Computed values

Within r²SCAN, CuSi2P3 (space group Cc, #9) (remark: without LO-TO splitting) is found to have a top zone-centre optical mode of 519 cm-1.
Within PET-OMat-S (machine-learned potential), RhLaGe (space group P4/nmm, #129) (remark: without LO-TO splitting) is found to have a top zone-centre optical mode of 209 cm-1.
In5PSb4 (space group Cmmm, #65) was studied in PET-OMAD-S (machine-learned potential) (remark: without LO-TO splitting), where its top zone-centre optical mode equals 187 cm-1.
CdB2GeO6 (space group R-3) was studied in SevenNet-0 (machine-learned potential) (remark: without LO-TO splitting), where its top zone-centre optical mode equals 1186 cm-1.
Within r²SCAN+rVV10, MoPtSe4 (space group C2/m, #12) (remark: without LO-TO splitting) is found to have a top zone-centre optical mode of 242 cm-1.
When SrO2 (I4/mmm) at ambient pressure is measured, the highest zone-centre phonon is 865 cm⁻¹ (powder, Raman). strontium peroxide (SrO2) (space group Immm, #71) (under 10 GPa) was studied in GGA-PBEsol (remark: without LO-TO splitting), where its top zone-centre optical mode equals 931 cm-1.
Within r²SCAN, GaAlP2O8 (space group C2, #5) (remark: without LO-TO splitting) is found to have a top zone-centre optical mode of 1208 cm-1.
Within MACE-MPA-0 (machine-learned potential), Ru5Mn3 (space group I4/mmm) (remark: not the ground state; without LO-TO splitting) is found to have a top zone-centre optical mode of 222 cm-1.